Simulation summary

Q: What does r²SCAN+rVV10 give for ordered W$_{0.75}$Mo$_{0.25}$SeTe (space group Pmm2)?
A: The lattice constant a is 3.423 Å, the lattice constant b is 13.85 Å, the lattice constant c is 5.918 Å, the density is 8.722 g/cm³ and the mean distance to the nearest neighbour is 2.592 Å.

Q: What does r2SCAN meta-GGA give for In$_5$Pd$_6$Mg (space group Cmmm)?
A: The nearest neighbours (Pd–In) is 2.78 Å and the nearest neighbours (Mg–Pd) is 2.81 Å.

Task: estimate the HSE12s result for the (100) facet of IrRuCaSi$_2$ (space group I$\bar{4}$m2) (4.1 Å thick layer).
Answer: density of states within about 0.2 eV of the Fermi level 0.546 states/eV per atom

Task: estimate the r²SCAN with HSE06 band edges result for a vacancy on the Cl sublattice (VCl) in MoDyO$_4$Cl (space group C2/m) (growth conditions giving the lowest defect formation energy) (remark: further charges may be stable).
Answer: formation energy with Fermi level at valence band top (charge +1) -1.97 eV and formation energy with Fermi level at valence band top (charge 0) 0.54 eV

Experiment gives CClN (Pmmn) a highest zone-centre phonon of 2210 cm⁻¹ (polycrystal, 78 K, Raman).
Q: What does rVV10 give for CClN (space group Pmmn) (remark: without LO-TO splitting)?
A: The top optical phonon is 2218 cm-1.

Task: estimate the r2SCAN meta-GGA result for hafnium diarsenide (HfAs$_2$) (space group Pnma).
Answer: mean interband ε2 from 800 to 2500 nm 28

Q: What does MACE-MPA-0+D3(BJ) (machine-learned potential) give for Al$_2$SeSBr$_2$ (space group P$\bar{1}$)?
A: The volume is 28 Å³/atom.

Q: What does r2SCAN meta-GGA give for a single aluminum impurity atom in Ru$_2$SrP$_2$ (space group I4/mmm) (remark: it replaces P; with a chemical potential of -2.35 eV for the replaced atom)?
A: The heat of solution from its element is -0.86 eV.

Q: What does r2SCAN meta-GGA give for Na2PaPuS4 (space group P2/m)?
A: The site moments (Pa) is 1.11 μB and the site moments (Pu) is 4.96 μB.

Task: estimate the r2SCAN meta-GGA result for BiAgCa$_2$S$_4$ (space group Fmm2).
Answer: electrons per atom (filled shells, Ag 4d) 9.9, band centre from the valence band top (filled shells, Ag 4d) -3.18 eV, electrons per atom (filled shells, Bi 6s) 1.9, band centre from the valence band top (filled shells, Bi 6s) -10.69 eV, electrons per atom (filled shells, Bi 6p) 2.2 and electrons per atom (filled shells, S 3p) 5.1

Q: What does WC give for AlB2-type yttrium diboride?
A: The density of states within about 0.4 eV of the Fermi level is 0.347 states/eV per atom.

Task: estimate the SevenNet-l3i5 (machine-learned potential) result for Rh3Co (space group Pm-3m) (+1.5% uniaxial strain along [110], other dimensions held).
Answer: energy relative to the unstrained cell 3.699 meV/atom and uniaxial stress, positive in tension 5.738 GPa

Task: estimate the r²SCAN+rVV10 result for SnBaTe$_2$ (space group P4/mmm).
Answer: energy above hull 97 meV/atom, cohesive energy 3.78 eV/atom, density 5.59 g/cm³ and formation energy with spin-orbit coupling -1.092 eV/atom

Task: estimate the r2SCAN meta-GGA result for GaY$_4$AsS$_2$ (space group P2/m) (remark: metallic, and in good metals electrons carry most of the heat).
Answer: bulk over shear modulus 1.57, longitudinal sound speed 5.34 km/s, transverse sound speed 3.14 km/s, mean sound speed 3.48 km/s, Debye temperature 362 K and minimum lattice thermal conductivity 0.79 W/(m K)

Task: estimate the r2SCAN meta-GGA result for VNi2Pt2 (space group C2/c).
Answer: sizes of spin moments (with spin-orbit coupling, V) 0.00 μB

Task: estimate the HSE06 with spin–orbit coupling result for holes in AuGa5Te8 (space group C2).
Answer: highest power factor over relaxation time (300 K) 6.5 ×10¹⁰ W/(m K² s), highest power factor over relaxation time (600 K) 18 ×10¹⁰ W/(m K² s) and highest power factor over relaxation time (900 K) 28 ×10¹⁰ W/(m K² s)

Task: estimate the SevenNet-0 (machine-learned potential) result for CaGaF5 (space group C2/m).
Answer: shear modulus (Hill average) 32.87 GPa, Young's modulus (Hill average) 86.04 GPa, highest zone-centre vibration of the computed cell 590.0 cm⁻¹, Poisson's ratio (Hill average) 0.309, longitudinal speed of sound in a polycrystal 6.035 km/s and transverse speed of sound in a polycrystal 3.174 km/s

Q: What does r2SCAN meta-GGA give for ReLaSi$_2$ (space group Cmcm)?
A: The density of states within about 0.2 eV of the Fermi level is 0.489 states/eV per atom.

Task: estimate the r²SCAN+U result for Co$_3$NiPbO$_8$ (space group C2/m).
Answer: energy above hull 78 meV/atom, density 6.36 g/cm³ and formation energy with spin-orbit coupling -1.048 eV/atom

Task: estimate the r2SCAN meta-GGA result for Na$_6$MgS$_4$O$_{16}$ (space group P2$_1$/c).
Answer: rms displacement at 298 K (S, a) 0.095 Å, rms displacement at 298 K (S, b) 0.086 Å, rms displacement at 298 K (S, c) 0.097 Å, rms displacement at 298 K (O, a) 0.125 Å, rms displacement at 298 K (O, b) 0.120 Å and rms displacement at 298 K (O, c) 0.128 Å

Q: What does r²SCAN+rVV10 give for GaLa$_4$Te$_3$ (space group P2/c)?
A: The energy of formation is -1.6 eV/atom.

Q: What does r²SCAN+U+rVV10 give for MnAgK$_2$Br$_5$ (space group Cmc2$_1$)?
A: The electron mass (along a) is 0.35 m_e, the electron mass (along b) is 0.46 m_e and the electron mass (along c) is 0.47 m_e.

Task: estimate the HSE06 hybrid DFT result for Ca$_5$As$_3$H (space group P6$_3$/mcm).
Answer: calculated least direct gap 1.15 eV and calculated band gap with spin-orbit coupling 1.09 eV

Task: estimate the DFT (PBEsol) result for ordered Ga$_2$S$_2$Te$_{0.5}$Se$_{0.5}$ (space group Imm2) (remark: doubtful: the k-mesh, or the interpolation on it, may be too coarse).
Answer: mean linear thermal expansion coefficient at 300 K 8.816 10⁻⁶/K and mean Grüneisen parameter at 300 K 0.484

Task: estimate the r2SCAN meta-GGA result for PdSrGe$_2$ (space group Cmcm).
Answer: unscreened plasma energy of free electrons 4.89 eV, least unscreened plasma energy over polarisations 3.20 eV, lowest plasmon 12.80 eV, plasmonic quality −ε1/ε2 at 633 nm 0.22, sunlight absorbed by an opaque piece 43 % and daylight through a 10 nm film 42 %

Task: estimate the r2SCAN meta-GGA result for Sn$_3$GaBa$_4$ (space group Pmm2) (remark: metallic, and in good metals electrons carry most of the heat).
Answer: bulk over shear modulus 1.62, longitudinal sound speed 3.21 km/s, transverse sound speed 1.87 km/s, mean sound speed 2.07 km/s, Debye temperature 182 K and minimum lattice thermal conductivity 0.34 W/(m K)

Q: What does r2SCAN meta-GGA give for ZnCu$_2$Ni$_2$ (space group C2/m)?
A: The interband ε2 (3 eV) is 11 and the interband ε2 (5 eV) is 8.3.

Task: estimate the PBEsol+DMFT result for FeV2InN (space group P4/mmm).
Answer: largest lasting moment of a d shell in the paramagnet 1.298 μB, largest instantaneous moment of a d shell 2.087 μB and mass enhancement of the quasiparticles 2.454

Task: estimate the DFT (PBEsol) result for CuPtO3 (space group R-3).
Answer: volume 11 Å³/atom

Task: estimate the r2SCAN meta-GGA result for Sc2VB6 (space group P6/mmm).
Answer: unscreened plasma energy of free electrons 3.70 eV, least unscreened plasma energy over polarisations 3.34 eV, lowest plasmon 21.53 eV, sunlight absorbed by an opaque piece 50 %, daylight through a 10 nm film 26 % and width of hyperbolic range 0.00 eV

Task: estimate the r²SCAN+rVV10 result for NbBiF$_{10}$ (space group P$\bar{1}$).
Answer: elastic constant (C44) 8.5 GPa, elastic constant (C55) 12.8 GPa, elastic constant (C66) 11.0 GPa, elastic constant (C14) 1.4 GPa, elastic constant (C15) -0.4 GPa and elastic constant (C16) -2.1 GPa

Task: estimate the r2SCAN meta-GGA result for Cu2CdSiSe4 (space group Pmn21) (gap: HSE06, wavelength: 589, thickness: 500).
Answer: calculated Kane energy of the transition across the least direct gap 1.25 eV